GaCu2LaCa2O7 (Ima2, orthorhombic); r2SCAN meta-GGA; formation energy: -2.34 eV atom⁻¹
Rh2Sb (Fm-3m, cubic); r²SCAN+D3(BJ)-ATM; formation energy: -0.38 eV atom⁻¹
C16H12O5Zn (P2/c, monoclinic); r²SCAN+rVV10; formation energy: -0.35 eV atom⁻¹
CsMgTiI6 (C2); r²SCAN+U+rVV10; formation energy: -1.18 eV atom⁻¹
Ta2Rb3AsS11 (Cc, monoclinic); GGA-PBEsol; formation energy: -0.87 eV atom⁻¹
YAl2 (Fd-3m); PET-MAD (a learned potential that was trained on r²SCAN), at its own relaxed structure and not DFT's; formation energy: -0.58 eV atom⁻¹ [experiment: formation enthalpy = -160.4 kJ/mol (Calvet calorimetry)]
MgSiSb2 (I-42d, tetragonal); GGA-PBEsol; formation energy: -0.02 eV atom⁻¹
W2TaZrGe2 (P4mm, tetragonal); optB86b-vdW (remark: doubtful: it includes the strain energy of another functional's geometry); formation energy: -0.23 eV atom⁻¹
VMgNaO4 (Cmcm, orthorhombic); r²SCAN+U; formation energy: -2.60 eV atom⁻¹
CuO (P42/mmc, tetragonal); r2SCAN meta-GGA; formation energy: -0.76 eV atom⁻¹ [experiment: CuO (monoclinic, C2/c): formation enthalpy = -155 kJ/mol (298 K)]
CaAu2 (Imma); r2SCAN meta-GGA; formation energy: -0.76 eV atom⁻¹
alpha-AlTi3C2; HSE06+D3; formation energy: -0.93 eV atom⁻¹
ZnNiAs (F-43m, cubic); r2SCAN meta-GGA; formation energy: -0.26 eV atom⁻¹
Pd4AgZn15 (P4/mmm); r2SCAN meta-GGA; formation energy: -0.28 eV atom⁻¹
Ta4Sr5O15 (P-3m1, trigonal); r²SCAN+rVV10; formation energy: -3.37 eV atom⁻¹
Ir2NbYSb2 (Pmn21, orthorhombic); r2SCAN meta-GGA; formation energy: -0.89 eV atom⁻¹
Ga7Sr (C2/m, monoclinic); r2SCAN meta-GGA; formation energy: -0.16 eV atom⁻¹
Ca2CdSbBi (Cmc21, orthorhombic); r2SCAN meta-GGA; formation energy: -0.89 eV atom⁻¹
UCeCs2Se6 (Fm-3m, cubic); r²SCAN+rVV10; formation energy: -1.50 eV atom⁻¹
CuAgTl2Cl4 (I-42m, tetragonal); r²SCAN+rVV10; formation energy: -0.92 eV atom⁻¹
TaScCa2O6 (P4/mmm, tetragonal); SevenNet-0 (machine-learned potential); formation energy: -3.10 eV atom⁻¹
AlAuLa (C2/m, monoclinic); MACE-MPA-0 (machine-learned potential); formation energy: -0.65 eV atom⁻¹
Tm2LaCs3Se6 (C2/m, monoclinic); r²SCAN+rVV10; formation energy: -2.04 eV atom⁻¹
CoCuRbBr5 (C2/c, monoclinic); r²SCAN+U+rVV10; formation energy: -0.88 eV atom⁻¹
Hg4PbSe5 (Imm2, orthorhombic); PET-MAD-S 1.6 (machine-learned potential); formation energy: -0.28 eV atom⁻¹
InAg6Sb (P-6m2, hexagonal); r2SCAN meta-GGA; formation energy: 0.01 eV atom⁻¹
NpYLaO6 (P-31c, trigonal); r2SCAN meta-GGA; formation energy: -3.49 eV atom⁻¹
wurtzstannite SnZnCu2S4; r2SCAN meta-GGA; formation energy: -0.58 eV atom⁻¹ [experiment: SnZnCu2S4 (I-4): formation enthalpy = -468 kJ/mol (at 298 K, by reaction calorimetry from simple sulphides)]
PuAg2Cs2Se4 (C2/m, monoclinic); r²SCAN+rVV10; formation energy: -1.19 eV atom⁻¹
MgIr2N6 (Cmmm); GGA-PBEsol; formation energy: 0.89 eV atom⁻¹
In4Au3AgBa2 (P-4m2, tetragonal); r2SCAN meta-GGA; formation energy: -0.58 eV atom⁻¹
Ca4AuZn2 (I4/mmm); r2SCAN meta-GGA; formation energy: -0.33 eV atom⁻¹